Volume, by material and method

Zn(H2PO2)2·H2O (P21/c): calculated: r2SCAN 10.27 Å³/atom | lab: 10.27 Å³/atom (diffraction)
Heusler HoPd2Sn: calculated: r2SCAN 18.93 Å³/atom | lab: 18.84 Å³/atom (diffraction)
NaIn (Fd-3m): calculated: PBEsol 24.43 Å³/atom; r2SCAN+SOC 24.57 Å³/atom; PBE 25.96 Å³/atom; optB88-vdW 25.86 Å³/atom; MACE-MPA-0 (machine-learned potential) 25.85 Å³/atom; SevenNet-l3i5 (machine-learned potential) 26.28 Å³/atom; r2SCAN 24.54 Å³/atom; LDA 23.07 Å³/atom | lab: 24.63 Å³/atom (diffraction)
Hg3O2Cl2 (P21/c): calculated: r2SCAN+D4 19.59 Å³/atom; r2SCAN+rVV10 19.41 Å³/atom; PBE 20.96 Å³/atom; MACE-MPA-0 (machine-learned potential) 20.91 Å³/atom; r2SCAN 19.83 Å³/atom | lab: 19.60 Å³/atom (diffraction); 19.73 Å³/atom (diffraction)
FeCr2S4 (Fd-3m): calculated: SevenNet-0 (machine-learned potential) 16.88 Å³/atom; PBEsol 16.28 Å³/atom; PET-OMat-S (machine-learned potential) 17.73 Å³/atom | lab: 17.83 Å³/atom (diffraction)
K2Sb4S7 (C2/c): calculated: HSE06+D3 25.31 Å³/atom; PET-OMAD-S (machine-learned potential) 26.45 Å³/atom; r2SCAN+rVV10 26.91 Å³/atom; PBEsol 26.49 Å³/atom; r2SCAN 27.98 Å³/atom | lab: 27.20 Å³/atom (diffraction)
TlBiS2 (R-3m): calculated: RPBE 29.1 Å³/atom; SevenNet-0 (machine-learned potential) 27.97 Å³/atom; rev-vdW-DF2 27.6 Å³/atom; PBE0 27.33 Å³/atom; PBEsol 26.14 Å³/atom; LDA 25.24 Å³/atom; r2SCAN 27.3 Å³/atom; HSE06 27.29 Å³/atom | lab: 26.59 Å³/atom (295 K, diffraction)
UFeSi (Pnma): calculated: PBEsol 14.76 Å³/atom; MACE-MPA-0 (machine-learned potential) 15.29 Å³/atom; PBE 15.45 Å³/atom; r2SCAN 16.55 Å³/atom | lab: 16.23 Å³/atom (diffraction)
Sr11InSb9 (Iba2): calculated: r2SCAN+rVV10 34.12 Å³/atom | lab: 33.80 Å³/atom (120 K, diffraction)
CoRhAs (Pnma): calculated: MACE-MPA-0 (machine-learned potential) 13.18 Å³/atom; r2SCAN 12.93 Å³/atom; PBE 13.16 Å³/atom; SevenNet-0 (machine-learned potential) 13.23 Å³/atom; PBEsol 12.83 Å³/atom | lab: 12.99 Å³/atom (diffraction)
C10H24CdCl2N4S2 (P-1): calculated: r2SCAN+rVV10 10.25 Å³/atom | lab: 10.81 Å³/atom (293 K, diffraction)
CoC4H2O4·3H2O (P-1): calculated: r2SCAN+U+rVV10 9.11 Å³/atom; r2SCAN+rVV10 9.04 Å³/atom | lab: 9.49 Å³/atom (167 K, diffraction)
LiUN2 (I41/amd): calculated: PBE 13.24 Å³/atom; r2SCAN 13.35 Å³/atom; PET-OMat-S (machine-learned potential) 13.31 Å³/atom; SevenNet-l3i5 (machine-learned potential) 13.25 Å³/atom; PBEsol 12.87 Å³/atom | lab: 13.31 Å³/atom (diffraction)
Heusler TmCu2In: calculated: PBEsol 17.39 Å³/atom; PET-OMat-S (machine-learned potential) 17.68 Å³/atom; r2SCAN 17.31 Å³/atom | lab: 17.25 Å³/atom (diffraction)
ThBi2 (P4/nmm): calculated: PBE 32.44 Å³/atom; PET-OMat-S (machine-learned potential) 32.55 Å³/atom; PBEsol 30.97 Å³/atom; r2SCAN+rVV10 31.74 Å³/atom; r2SCAN+SOC 32.2 Å³/atom; r2SCAN 32.24 Å³/atom | lab: 31.27 Å³/atom (diffraction)
C21H21ClO3Sn (R3): calculated: r2SCAN+rVV10 10.05 Å³/atom | lab: 10.69 Å³/atom (293 K, diffraction)